## TaWNi12Ga2 (space group I4/mmm, No. 139)
MACE-MPA-0 (machine-learned potential) results
volume: 12 Å³/atom

## FeCdGa5 (space group Ama2)
r²SCAN results
volume: 16 Å³/atom

## Ca3Cu2 (space group P-3m1, No. 164)
PET-MAD-S 1.6 (machine-learned potential) results
volume: 27 Å³/atom

## Ba2UNiO6 (space group Fm-3m, No. 225)
MACE-MPA-0 (machine-learned potential) results
volume: 15 Å³/atom

## BaCaCoN2 (space group C2/m)
r²SCAN results
volume: 19 Å³/atom

## In2Ga5P3Bi4 (space group R3m, No. 160)
r²SCAN results
volume: 28 Å³/atom

## LaTe2 (space group C2/m, No. 12)
MACE-MPA-0 (machine-learned potential) results
volume: 37 Å³/atom
measured: LaTe2 (P4/nmm): volume 31.74 Å³/atom (diffraction)

## ZrSnSi2Se6 (space group R3, No. 146)
r2SCAN+rVV10 results
volume: 26 Å³/atom

## C14H12CoF2O6 (space group P21/c, No. 14)
r2SCAN+rVV10 results
volume: 10 Å³/atom

## FeNi6Ge (space group P4/mmm), +1.6% uniaxial strain along [001]
MACE-MPA-0 (machine-learned potential) results
volume: 11 Å³/atom

## AcScWO6 (space group P312, No. 149)
r²SCAN results
volume: 15 Å³/atom

## K2ZnO2 (space group I4/mmm, No. 139)
OFR2 results
volume: 20 Å³/atom

## CoCu5 (space group Cmmm, No. 65)
vdW-DF2 results
volume: 13 Å³/atom

## Ti5Sb (space group P-62m, No. 189)
r²SCAN results
volume: 18 Å³/atom

## Hf4Cd2O (space group C2/m)
r²SCAN results
volume: 19 Å³/atom

## LaRh3As2 (space group C2/m, No. 12)
r²SCAN results
volume: 18 Å³/atom

## PaVO4 (space group Cmmm, No. 65)
r²SCAN results
volume: 13 Å³/atom

## CoNi5 (space group P2/m, No. 10)
SOGGA11 results
volume: 12 Å³/atom

## CuIn3Sb2Te2 (space group P-4m2, No. 115), uniaxial [100] strain of -1%
BEEF-vdW results
volume: 35 Å³/atom

## HfTaSi (space group P4/nmm, No. 129)
r²SCAN results
volume: 18 Å³/atom

## RbLiPb2I6 (space group R3, No. 146)
r2SCAN+rVV10 results
volume: 42 Å³/atom

## NiRhPt (space group I4mm)
r²SCAN results
volume: 13 Å³/atom

## CrFeGe2 (space group Fm-3m, No. 225)
PBEsol results
volume: 12 Å³/atom

## Sn2ClF5 (space group I4mm, No. 107)
HSE06 results
volume: 23 Å³/atom